Simulation summary

compound & symmetry & measured & theory & result \\
\hline
Ni₁₄GaGe & P4/mmm & - & r²SCAN & magnetisation 0.55 T; spin polarisation at Fermi level -75 % \\
Rb₄LaCe₃S₈ & R3̄m & - & r2SCAN+rVV10 & magnetisation 0.073 T \\
FeNi₅Pt₂ & Pbam & - & r²SCAN & magnetisation 0.95 T; spin polarisation at Fermi level -57 % \\
Ti₅NbFe₆ & Immm & - & r²SCAN & magnetisation 0.25 T; spin polarisation at Fermi level -3 % \\
MgIn₂VO₆ & P1 & - & r2SCAN+U & magnetisation 0.10 T \\
NiC₆N₂H₄Br₂ & Pmc2₁ & - & r2SCAN+rVV10 & magnetisation 0.11 T \\
K2PuTiTe4 & P2/m & - & r2SCAN+rVV10 & magnetisation 0.26 T \\
V₂CoSi & Ama2 & - & r²SCAN & magnetisation 0.22 T; spin polarisation at Fermi level 2 % \\
CrNi₂Pt₈ & C2/m & - & r²SCAN & magnetisation 0.016 T; spin polarisation at Fermi level -38 % \\
Zr₅TiPd₄ & P4/mmm & - & r²SCAN & magnetisation 0.054 T; spin polarisation at Fermi level -6 % \\
RaNbF₆ & C2/m & - & r²SCAN & magnetisation 0.091 T \\
NaCaPuCl₆ & P3̄1c & - & r2SCAN+rVV10 & magnetisation 0.23 T \\
Cu2AsF6 & C2/c & - & r2SCAN+rVV10 & magnetisation 0.098 T; spin polarisation at Fermi level -100 % \\
Ra2AmNbO6 & Fm-3m & - & r²SCAN & magnetisation 0.43 T \\
Rb5KF7 & Cmcm & - & r²SCAN & magnetisation 0.041 T \\
Ca9In3O2 & C2/m & - & r²SCAN & magnetisation 0.016 T; spin polarisation at Fermi level -2 % \\
C₂₀H₂₈MnNa₂O₂₆ & C2/m & - & r2SCAN+U+rVV10 & magnetisation 0.081 T \\
Pt₂FeGa & I4/mmm & - & r²SCAN & magnetisation 0.71 T; spin polarisation at Fermi level -35 % \\
Tl₃Fe₂Cl₈ & P1̄ & - & r2SCAN+U+rVV10 & magnetisation 0.28 T; spin polarisation at Fermi level -100 % \\
EuNp(PO₄)₂ & P1̄ & - & r²SCAN & magnetisation 0.80 T; spin polarisation at Fermi level 100 % \\
Sr₂Ca₆P & Fm3̄m & - & r²SCAN & magnetisation 0.037 T; spin polarisation at Fermi level -68 % \\
Ag2MnF6 & P-3 & - & r2SCAN+U & magnetisation 0.30 T \\
NpB2 & P6/mmm & saturation moment per atom = 0.1 μB (AlB2 type, approximate, magnetization) & r²SCAN & magnetisation 0.97 T; spin polarisation at Fermi level 31 % \\
Ni2Pd & I4/mmm & - & r²SCAN & magnetisation 0.59 T; spin polarisation at Fermi level -69 % \\
TiMnCoPt & Pmmm & - & r²SCAN & magnetisation 0.87 T; spin polarisation at Fermi level -60 % \\
ZrCo8Zn3 & P3m1 & - & r²SCAN & magnetisation 0.96 T; spin polarisation at Fermi level -62 % \\
Fe₁₂Ge₃As₂ & R32 & - & r²SCAN & magnetisation 1.71 T; spin polarisation at Fermi level -42 % \\
Na₂IrF₆ & P4₂/mnm & - & r²SCAN & magnetisation 0.093 T \\
Mn₂CoAl & F4̄3m & net moment = 0.482 μB/atom (on a polycrystal) & r²SCAN & magnetisation 0.46 T; spin polarisation at Fermi level 71 % \\
Na2CaUO4 & P2/m & - & r2SCAN+U & magnetisation 0.20 T \\
YCu₂F₈ & I422 & - & r²SCAN & magnetisation 0.081 T; spin polarisation at Fermi level 100 % \\
Y₁₀RuCd₃ & P6₃/mmc & - & r²SCAN & magnetisation 0.047 T; spin polarisation at Fermi level -17 % \\